First-principles data

Within r2SCAN, CuGa2 with Zn on 7 of 14 Ga sites (remark: it fails the test of stability) is found to have a relative volume of formation of -3.12 %, an energy of formation ΔEf of -0.0306 eV/atom and an E_hull (compound itself excluded from the hull) of 0.066 eV/atom.
Within PET-OMAD-S (machine-learned potential), Nb3Sb [Pm-3n] (at 2 GPa) is found to have a lowest zone-centre optic mode frequency (negative when imaginary) of 110.2 cm-1, a mean coefficient of linear thermal expansion at T = 300 K of 7.830 ppm/K, a Grüneisen γ(300 K) of 1.856, a constant-pressure heat capacity at 300 K of 95.72 J/(mol K) and an entropy (298.15 K) of 129.64 J/(mol K). Experiment gives Nb0.75Sb0.25 (alloy, Pm-3n) at ambient pressure a heat capacity of 24.45 J/(mol K) (300 K, heat-pulse calorimetry).
Within r2SCAN, ZnRh₆Ni₅ [Immm, orthorhombic] is found to have an energy above the hull (EAH) of 62 meV/atom, an atomization energy per atom of 4.79 eV/atom, an electronic density of states at the Fermi level N(EF) of 0.98 per eV per atom, a bare Sommerfeld coefficient of 27.8 mJ/(mol K²) and a mass density of 10.69 g/cm3.
Cu₃Ni [I4/mmm, tetragonal] was studied in r2SCAN, where its energy above the hull (EAH) equals 30 meV/atom, its atomization energy per atom equals 4.05 eV/atom, its electronic density of states at the Fermi level N(EF) equals 0.41 per eV per atom, its bare Sommerfeld coefficient equals 3.88 mJ/(mol K²) and its mass density equals 9.30 g/cm3.
Sn₂AuNi₃ [P6/mmm, hexagonal] (ordering with P6/mmm symmetry, 67% of pairs unlike) was studied in PBEsol+DMFT, where its Sommerfeld coefficient γ equals 10.956 mJ/(mol K²).
Within r2SCAN, Pt₃CoCa₂Si₄ [P-4m2, tetragonal] is found to have an energy above the hull (EAH) of 22 meV/atom, an atomization energy per atom of 5.36 eV/atom, an electronic density of states at the Fermi level N(EF) of 0.39 per eV per atom, a bare Sommerfeld coefficient of 9.3 mJ/(mol K²), a mass density of 8.24 g/cm3 and a formation energy with SOC of -0.895 eV/atom.
Within PBEsol+DMFT, V₃HfC₄ [Pm-3m, cubic] is found to have a Sommerfeld coefficient γ of 11.640 mJ/(mol K²).
Within PBEsol+DMFT, NiRh₈ [I4/mmm, tetragonal] (at 4 GPa) is found to have a Sommerfeld coefficient γ of 40.698 mJ/(mol K²).
L11 CuNi was studied in r2SCAN, where its energy above the hull (EAH) equals 39 meV/atom, its atomization energy per atom equals 4.23 eV/atom, its electronic density of states at the Fermi level N(EF) equals 0.58 per eV per atom, its bare Sommerfeld coefficient equals 2.72 mJ/(mol K²) and its mass density equals 9.33 g/cm3.
BeMgSi₂As₄ [I-4, tetragonal] was studied in PBEsol, where its lowest zone-centre optic mode frequency (negative when imaginary) equals 84.32 cm-1, its mean coefficient of linear thermal expansion at T = 300 K equals 4.420 ppm/K, its Grüneisen γ(300 K) equals 0.558, its constant-pressure heat capacity at 300 K equals 172.56 J/(mol K) and its entropy (298.15 K) equals 211.12 J/(mol K).
Within r2SCAN, CeCuGe2 [Cmcm] is found to have an atomization energy per atom of 4.53 eV/atom, an electronic density of states at the Fermi level N(EF) of 0.42 per eV per atom, a bare Sommerfeld coefficient of 3.92 mJ/(mol K²) and a mass density of 7.40 g/cm3.
Within PBEsol+DMFT, A15 SnV₃ is found to have a Sommerfeld coefficient γ of 20.736 mJ/(mol K²).
CdLiNa₆ [C2/m, monoclinic] was studied in r2SCAN, where its energy above the hull (EAH) equals 61 meV/atom, its atomization energy per atom equals 1.14 eV/atom, its electronic density of states at the Fermi level N(EF) equals 0.45 per eV per atom, its bare Sommerfeld coefficient equals 8.56 mJ/(mol K²) and its mass density equals 1.68 g/cm3.
Within r2SCAN, Al₂RhMn [P4/mmm, tetragonal] is found to have an energy above the hull (EAH) of 35 meV/atom, an atomization energy per atom of 4.67 eV/atom, an electronic density of states at the Fermi level N(EF) of 0.32 per eV per atom, a bare Sommerfeld coefficient of 3.04 mJ/(mol K²) and a mass density of 6.56 g/cm3.
Sr2CaPtSbTe2 [P63/mmc] was studied in r2SCAN, harmonic, where its upper edge divided by lower edge of the lowest-frequency gap in the r2SCAN phonon spectrum (set to 1 without a gap) equals 1, its ZPVE (r²SCAN) equals 19.6 meV/atom and its DFT (r2SCAN) vibrational entropy at T = 298 K equals 313.6 J/(mol K).
OsBa₂H₆ [Fm-3m, cubic] was studied in r2SCAN, where its phonon contribution to the entropy (T = 50 K) equals 25.2 J/(mol K), its phonon contribution to the entropy (T = 100 K) equals 63.0 J/(mol K), its phonon contribution to the entropy (T = 200 K) equals 115.2 J/(mol K), its phonon contribution to the entropy (T = 298 K) equals 155.7 J/(mol K), its phonon contribution to the entropy (T = 600 K) equals 254.7 J/(mol K) and its phonon contribution to the entropy (T = 1000 K) equals 348.3 J/(mol K).
Within r2SCAN+rVV10, amorphous Si₃₆B₅₈C₆ (at.%, mass density 2.074 g cm⁻³) (remark: a learned potential made the glass) is found to have a lattice vibrational entropy at 300 K of 1.56 k_B per atom and a zero-point energy of 92.6 meV/atom.
MnZn₂O₃ [Cc, monoclinic] was studied in r2SCAN+U, where its phonon contribution to the entropy (T = 50 K) equals 11.4 J/(mol K), its phonon contribution to the entropy (T = 100 K) equals 39.0 J/(mol K), its phonon contribution to the entropy (T = 200 K) equals 91.8 J/(mol K), its phonon contribution to the entropy (T = 298 K) equals 135.6 J/(mol K), its phonon contribution to the entropy (T = 600 K) equals 228.6 J/(mol K) and its phonon contribution to the entropy (T = 1000 K) equals 302.4 J/(mol K).
AuPd₃Cr [C2/c, monoclinic] was studied in r2SCAN, where its energy above the hull (EAH) equals 15 meV/atom, its atomization energy per atom equals 3.99 eV/atom, its electronic density of states at the Fermi level N(EF) equals 0.91 per eV per atom, its bare Sommerfeld coefficient equals 10.70 mJ/(mol K²), its mass density equals 12.3 g/cm3 and its formation energy with SOC equals -0.153 eV/atom.
ZrS (zirconium monosulfide) [P4/nmm, tetragonal] was studied in r2SCAN, where its Cp(300 K) equals 47.6 J/(mol K), its specific heat (300 K) equals 0.386 J g⁻¹ K⁻¹ and its electronic specific heat Cel equals 0.8 J/(mol K).
Within r2SCAN+rVV10, GePS [Pnna, orthorhombic] is found to have a constant-volume heat capacity (Cv, 50 K) of 15.9 J/(mol K), a constant-volume heat capacity (Cv, 100 K) of 33.6 J/(mol K), a constant-volume heat capacity (Cv, 200 K) of 56.1 J/(mol K), a constant-volume heat capacity (Cv, 298 K) of 65.1 J/(mol K), a constant-volume heat capacity (Cv, 600 K) of 72.3 J/(mol K) and a constant-volume heat capacity (Cv, 1000 K) of 73.8 J/(mol K).
Within PBEsol+DMFT, A15 iron (Fe) is found to have a Sommerfeld coefficient γ of 39.98 mJ/(mol K²). As measured, Fe (Im-3m) has a Sommerfeld coefficient of 4.99 mJ/(mol K²) (low-temperature calorimetry).
Within r2SCAN, Y3Ir2PdIn3 [P-62m] is found to have an energy above the hull (EAH) of 0.0 meV/atom, an atomization energy per atom of 5.06 eV/atom, an electronic density of states at the Fermi level N(EF) of 0.59 per eV per atom, a bare Sommerfeld coefficient of 12.51 mJ/(mol K²), a mass density of 9.55 g/cm3 and a formation energy with SOC of -0.836 eV/atom.
AlPtPdMn [F-43m, cubic] was studied in r2SCAN, where its energy above the hull (EAH) equals 25 meV/atom, its atomization energy per atom equals 4.97 eV/atom, its electronic density of states at the Fermi level N(EF) equals 0.34 per eV per atom, its bare Sommerfeld coefficient equals 3.16 mJ/(mol K²), its mass density equals 10.9 g/cm3 and its formation energy with SOC equals -0.808 eV/atom.